DFT results

Pt3Co3Ni4 (P3m1) by r2SCAN -> calculated bandgap energy 0.0 eV
Ag2AlBO4(100) (I-4), 4.8 Å thick film by HSE12s -> calculated bandgap energy 3.4 eV
calcium iridate (CaIrO3) (Cmcm) by HSE06+D3 -> calculated bandgap energy 1.3 eV [experiment: band gap 0.34 eV (post-perovskite, resistivity)]
Ti2V4W3(10-11) (P-3m1), 10.2 Å thick film by HSEsol -> calculated bandgap energy 0.0 eV
MoNiSn (P63/mmc) by PBEsol+SOC -> calculated bandgap energy 0.0 eV
C4H5IN2O (P-1), -4.5% biaxial strain in the (010) plane, other dimensions held by HSE06+D3 -> calculated bandgap energy 4.6 eV
Tl4WO5 (I4/m) by HSE06 -> calculated bandgap energy 2.5 eV
RbSc(SeO3)2 (P63mc), geometry: r2SCAN by an optimally tuned hybrid with spin-orbit coupling -> calculated bandgap energy 7.3 eV [experiment: optical gap 4.9 eV (298 K, UV-vis diffuse reflectance)]
KZnP, (11-20) film, about 8 Å thick, with Na for the outermost K by HSE06 -> calculated bandgap energy 2.2 eV
K2ScTlI6 (R3) by HSE06 -> calculated bandgap energy 3.3 eV
Ba2InGaO5 (Imma) by DD-RSH-CAM with spin-orbit coupling -> calculated bandgap energy 4.1 eV
RbNaSc2Cl8 (R-3) by HSE06 -> calculated bandgap energy 6.1 eV
ZnUSbO6 (P-31c) by HSE06 -> calculated bandgap energy 3.6 eV
Ag4SbTe2 (C2) by HSE06 -> calculated bandgap energy 0.0 eV
Y2ScZr3N6(010) (C2/m), 9.8 Å thick film by HSE06 -> calculated bandgap energy 0.0 eV
KRhTe2 (P-3m1) by GW (G0W0 from r²SCAN) -> calculated bandgap energy 1.3 eV
HfMoN (P4/nmm) by optB88-vdW -> calculated bandgap energy 0.0 eV
LaZnSi2 (P21/m), ε_[100] = +0.75%, uniaxial by BEEF-vdW -> calculated bandgap energy 0.0 eV
MnCuNi2Al4 (P4/mmm) by HISS -> calculated bandgap energy 0.0 eV
Nb7O13 (P-1) by HSE06 -> calculated bandgap energy 0.3 eV
Y3RuAl3 (C2/m) by r2SCAN -> calculated bandgap energy 0.0 eV
Li4Y3NpSe8 (R-3m) by HSE06 -> calculated bandgap energy 1.8 eV
ordered Zr0.25Ti0.75C (Cmmm) by HSE03 -> calculated bandgap energy 0.0 eV
silicon disulfide (SiS2) (Pna21), (100) surface, 11.7 Å thick film by r2SCAN -> calculated bandgap energy 1.6 eV